Simulation summary

Formula	Symmetry	Functional	Volume [Å³/atom]	measured
Li2MgSi	#215	r2SCAN	16.0	-
Al3Ga3In2P8	#156	r2SCAN	21.6	-
La3PdRu	#2	r2SCAN	28.6	-
AlCuRhSc	#216	optB88-vdW	15.2	-
C15 HfV2	#227	revPBE	16.6	volume = 16.54 Å³/atom (diffraction)
Tb2Mn3Si5	P4/mnc	r2SCAN	15.6	-
GaIn6Sr2	#164	r2SCAN	27.3	-
CoFeN4Sr4	#62	r2SCAN	18.1	-
LiNb3O8	C2/c	r2SCAN	11.5	LiNb3O8 (P21/c): volume = 11.40 Å³/atom (diffraction)
Br2Hg3Se2	#12	revPBE+D3	28.4	volume = 28.79 Å³/atom (diffraction)
CNSi2Zr4	#164	r2SCAN	15.8	-
ThSe2	Pnma	r2SCAN+rVV10	25.4	volume = 25.41 Å³/atom (diffraction)